DFT results

## SrCaZnIn (space group F-43m), (100) surface, ending in half a plane of SrCa over ZnIn
r2SCAN results
E_vac − EF: 2.5 eV

## InZn2RuBa (space group P4/mmm)
r2SCAN results
calculated bandgap: 0.0 eV

## Cu2PdSr2 (space group C2/m)
r2SCAN results
free-carrier plasma frequency: 3.33 eV
root-mean-square Fermi velocity: 5.06 ×10⁵ m/s
bulk resistivity × electron mean free path: 24.2 ×10⁻¹⁶ Ω m²
minimum plasma energy ħω_p: 2.93 eV
max. plasma freq.: 3.84 eV
resistivity–mean free path product along the best axis: 18.0 ×10⁻¹⁶ Ω m²

## SnPd2Y (space group P21/m)
r2SCAN results
yttrium 4d occupation number per atom: 2.0
Y 4d-band center vs. EF (occupied states): -2.78 eV
palladium 4d occupation number per atom: 9.3
Pd 4d-band center vs. EF (occupied states): -3.25 eV
tin 5s occupation number per atom: 1.3
Sn 5s-band center vs. EF (occupied states): -7.96 eV

## In4ScCaO8 (space group R3m)
r2SCAN results
ρλ along the worst axis: 46.4 ×10⁻¹⁶ Ω m²

## Sn2ZnCdCu4S8 (space group P-42m)
r2SCAN results
electron–LO-phonon coupling constant αe: 0.145
electron-polaron binding energy Eb: 4.8 meV
polaron effective mass m*p (electron): 0.094 mₑ
Fröhlich electron-phonon coupling parameter for holes: 0.393
hole polaron stabilization energy: 13 meV
average LO phonon energy: 33 meV

## CuV5 (space group Cmmm)
PET-OMAD-S (machine-learned potential) results
lowest optical phonon frequency at Γ (imaginary shown as negative): 134.1 cm-1

## RhFeHf2 (space group P4/mmm)
r2SCAN results
reflectance at 450 nm: 46 %
reflectance at 550 nm: 51 %
reflectance at 633 nm: 54 %
reflectance at 650 nm: 54 %

## ThTi2O6 (space group C2/c)
r2SCAN results
elastic constant C44: 95.5 GPa
elastic constant C55: 90.5 GPa
elastic constant C66: 56.2 GPa
elastic constant C15: -38.6 GPa
elastic constant C25: -13.6 GPa
elastic constant C35: -42.9 GPa

## KAsTeO6 (space group P312)
r2SCAN results
electron effective mass m*: 0.56 mₑ

## Y3LaB24 (space group Cmmm)
r2SCAN results
boron 2p occupation number per atom: 2.5
B 2p-band center vs. EF (occupied states): -6.14 eV

## Sr0.5Ca0.5TiO3/NaTaO3 on Sr0.5Ca0.5TiO3(001)
a dielectric-dependent hybrid + spin-orbit coupling results
remark: this method failed a lab check: barrier for electrons
conduction-band edge of the second layer above that of the first layer: 0.229 eV

## Ti2CaS4 (space group P-1)
HSE06 results
largest absolute integrated magnetization in any Ti atomic sphere: 0.79 μB

## ZrIn3Cl7 (space group Cm)
r2SCAN+rVV10 shifted to the HSE06 gap results
calculated absorption onset energy minus bandgap: 0.09 eV
optical absorption edge at 10 μm⁻¹ (direct transitions only): 3.01 eV
α at 589 nm (direct transitions only): 0.00 per μm
η_max of an ideal 0.5 μm thick solar cell (direct transitions only): 9.7 %

## Ga2Pt8Mn (space group C2/m)
r2SCAN results
magnetic moment: 0.0 Bohr magnetons per atom

## In2RhMg5 (space group I4/mmm)
r2SCAN results
absorption cross section per unit volume of a small sphere in water from 400 to 700 nm: 13 μm²/μm³
absorption cross section per unit volume of a small sphere in water from 700 to 1350 nm: 2.6 μm²/μm³

## AlZn2NiLa (space group Imm2)
r2SCAN results
wavelength of the dip in R(λ): 580 nm
R_min at the reflectivity dip: 53 %

## CoNiTe4 (space group P2/m)
r2SCAN+rVV10 results
mean Bader atomic volume of nickel: 12.6 Å³
mean Bader atomic volume of cobalt: 12.1 Å³
mean Bader atomic volume of tellurium: 27.8 Å³

## NbAgZn2 (space group P4/mmm)
r2SCAN results
L* value: 75
CIELAB a* (+ red, − green): 2
b*: 3
chroma (C*ab): 4

## InTaFe2 (space group Fm-3m)
r2SCAN results
absorption cross section per unit volume of a small sphere in water from 400 to 700 nm: 12 μm²/μm³
absorption cross section per unit volume of a small sphere in water from 700 to 1350 nm: 4.6 μm²/μm³

## NaZn2AlTe4 (space group I-42m), (102) surface
r2SCAN+rVV10 results
E_surf: 0.4 J/m^2

## Ti2Br4ICl (space group Pm)
PET-OMat-S (machine-learned potential) results
remark: doubtful: it includes the strain energy of another functional's geometry
E_form: -1.4 eV per atom

## AlGaO3 (space group R-3)
r2SCAN results
ρ_calc: 5.30 g/cm3
E_compound − E_competing phases: 13 meV atom⁻¹
E_coh: 5.68 eV per atom

## KFe3(HAsO4)2(AsO4)2 (space group C2/c)
r2SCAN+U results
mean Bader atomic volume of potassium: 20.3 Å³
mean Bader atomic volume of iron: 7.6 Å³
mean Bader atomic volume of hydrogen: 1.8 Å³
mean Bader atomic volume of arsenic: 7.7 Å³
mean Bader atomic volume of oxygen: 15.6 Å³

## amorphous Zr40Hf32Al28 oxide
r2SCAN with HSE06's shift results
remark: a learned potential made the glass
calculated Tauc optical gap: 5.340 eV
n at 633 nm: 2.052

## Sc3C2Sb (space group P63/mmc)
r2SCAN results
total spin moment (SOC included): 0.10 μB per formula unit

## BiCa4SeSI (space group I-4m2)
HSE06 results
harmonic mean of the directional hole effective masses: 0.446 mₑ

## Zn4OS3 (space group P-43m)
r2SCAN + spin-orbit coupling results
S_undoped(900 K): -518 μV K⁻¹

## Sn4AuCo (space group R-3m), (10-10) facet, d_slab = 7.7 Å
PBEsol results
calculated bandgap: 0.0 eV

## Y5SiTe5 (space group C2/m)
r2SCAN+rVV10 results
real permittivity ε′ at 633 nm: 7.4
imaginary part of the dielectric function at 633 nm: 5.4

## Zn4B6O13 (space group I-43m)
r2SCAN results
ε∞: 3.11
phonon contribution to the static permittivity: 4.22
refraction index: 1.76
double refraction: 0.000
reflectance in the transparent region below the gap: 0.076
electronic polarizability αe: 20.5 Å³ per formula unit
measured: refractive index = 1.7464 (at 589 nm)

## AlCuNi2 (space group P4/mmm)
LDA results
remark: doubtful: it includes the strain energy of another functional's geometry
E_form: -0.4 eV per atom
measured: AlCuNi2 (alloy, Pm-3m): formation enthalpy = -155.6 kJ/mol (high-temperature direct reaction calorimetry)